Calculated properties

At the PBEsol level, Ca3N (P63/mcm) shows a magnetization M of 0.00 Bohr magnetons per atom.

According to r2SCAN+rVV10, the TiO₂(112) [I4₁/amd]/TlBr(110) interface, coincidence cell 3 has a work of separation per unit area of 0.370 J m⁻², a d_min (film–substrate) of 2.61 Å and an interface dipole Δ of 0.620 eV.

According to r2SCAN, NaGaTaP₃O₁₂ (R3c, no. 161) has a phosphorus electric field gradient (V_zz) of -3.53 ×10²¹ V/m² and an electric field gradient asymmetry η at the phosphorus nucleus of 0.53.

At the r2SCAN+D3(BJ) level, a Sb_V center (next to 1 S and 5 Se) in V₂Mo₂S₅Se₃ (Pm, no. 6) (1-in-4 replacement) shows a ΔE_sub of 4.74 eV.

According to r2SCAN, GaCaF₅ (C2/c, no. 15) has an energy above the convex hull of 0.0 meV per atom, a cohesive energy (E_coh) of 4.81 eV per atom and a volumetric mass density of 3.48 g/cm³.

According to HSE06, BiInCd₂O₆ (R3, no. 146) has a cell volume per atom of 13.3 Å³ per atom.

According to HSE06, a Nd_K center in K₂ZrB₂O₆ (R-3m, no. 166) (remark: further charges may be stable; 4f levels left out) has a trap level E_t − E_v (1+/2+) of 4.32 eV, a trap depth E_c − E_t (1+/2+) of 0.97 eV, a trap level E_t − E_v (0/1+) of 4.59 eV and a trap depth E_c − E_t (0/1+) of 0.71 eV.

At the r2SCAN level, AuRbSe₂O₈ (P-1, no. 2) shows an a-axis length of 4.341 Å, a lattice parameter b of 5.238 Å, a lattice parameter c of 9.198 Å, a volumetric mass density of 4.864 g/cm³ and a mean distance to the closest neighbouring atom of 1.788 Å.

At the MACE-MPA-0 (machine-learned potential) level, BiAlSe₂ (C2/c, no. 15) shows an E_f of -0.59 eV per atom.

At the r2SCAN + SOC level, CuK₂Rb₃As₂ (R-3m, no. 166) shows a VB spin splitting of 0.00 meV, a valence-band spin-splitting coefficient α of 0.00 eV Å, a spin splitting of the conduction band of 0.00 meV and a linear spin-splitting coefficient of the conduction band of 0.00 eV Å.

At the r2SCAN level, NiCoW₂ (Pmm2, no. 25) (lattice parameters set to W₂RuNi values) shows a minimum optical phonon frequency ω_min at the Γ point (imaginary modes negative) of 56.04 cm^-1.

According to PBEsol, Be₅HgS₃Se₃ (P3m1, no. 156) has a directional harmonic mean hole mass ⟨1/m_h*⟩⁻¹ of 0.665 m_0, a G_Hill of 45.29 GPa, an E_VRH of 114.0 GPa, an elastic modulus C11 of 138.7 GPa and an elastic modulus C12 of 44.32 GPa.

According to r2SCAN, GaZn₂Ca₃ (P4/mmm, no. 123) has an ε_1 at 633 nm of -4.9 and an imaginary relative permittivity (2nk) at 633 nm of 9.1.

At the r2SCAN+rVV10 level, KSbS₂ (C2/c, no. 15) (evaluated at temperature T = 300 K) shows a median free path of the heat carriers of 15 nm, a median v_g (heat carriers) of 1.8 km s⁻¹ and a median τ_ph (heat carriers) of 8.4 ps.

At the r2SCAN level, BaSr2LaPt (P4/mmm) shows a Pt 5d PDOS per atom integrated over occupied states of 9.2 and a barycentre of the filled part of the Pt 5d band referenced to the Fermi energy of -3.38 eV.

At the PBEsol level, GaScCO (P6₃mc, no. 186) shows a cell volume per atom of 11.8 Å³ per atom.

Experiment gives BaSe3 (P-421m) a volume of 28.15 Å³/atom (diffraction). At the HSE06 level, BaSe₃ (Cmcm, no. 63) shows a cell volume per atom of 34.5 Å³ per atom.

According to r2SCAN, GaIn₂Au₄ (Cmcm, no. 63) has a Ga quadrupolar coupling constant C_Q (absolute value) of 42.5 MHz and a highest Ga NQR frequency of 24.4 MHz.

According to r2SCAN, CaYRhGe2 (C2/m) has an unscreened intraband plasma energy of 2.30 eV, a smallest eigenvalue of the unscreened plasma frequency tensor of 1.61 eV, a lowest volume plasmon energy E_p of 15.12 eV, a solar absorptance of an opaque sample of 53 %, a visible transmittance T_vis at a film thickness of 10 nm of 30 % and a hyperbolic spectral bandwidth Δ(ħω) of 0.00 eV.

According to r2SCAN, V₄KO₁₀F (Cmc2₁, no. 36) has an E_f of -2.53 eV per atom.

According to r2SCAN, RuY₆O₁₂ (R-3, no. 148) has an energy above the convex hull of 14 meV per atom, a cohesive energy (E_coh) of 6.70 eV per atom and a volumetric mass density of 5.38 g/cm³.

According to r2SCAN + SOC, klockmannite CuSe (remark: The undoped crystal's own electrons and holes change the coefficient by 10 μV/K or more up to 10²¹ per cm³ at 300 K, up to 10²¹ at 600 K and up to 10²¹ at 900 K, and the second set's often at heavier doping and lower temperature too. Those values hang on the overlap, and on giving electrons and holes the same relaxation time. r2SCAN can close a real gap) has an intrinsic Seebeck coefficient along the a axis at 300 K of 8 uV/K, an intrinsic Seebeck coefficient along the a axis at 600 K of 16 uV/K, an intrinsic Seebeck coefficient along the a axis at 900 K of 24 uV/K, a Seebeck coefficient along c at zero doping and T = 300 K of 11 uV/K, a Seebeck coefficient along c at zero doping and T = 600 K of 22 uV/K and a Seebeck coefficient along c at zero doping and T = 900 K of 37 uV/K.

At the r2SCAN level, AlInSc₂ (Pmmm, no. 47) shows an unscreened intraband plasma energy of 3.35 eV, a smallest eigenvalue of the unscreened plasma frequency tensor of 2.69 eV, a lowest volume plasmon energy E_p of 13.60 eV, a solar absorptance of an opaque sample of 46 %, a visible transmittance T_vis at a film thickness of 10 nm of 27 % and a hyperbolic spectral bandwidth Δ(ħω) of 0.00 eV.

At the r2SCAN+U level, Rb₂NiC₂O₆ (R-3m, no. 166) shows a basal-plane hole effective mass of 1.5 m_0.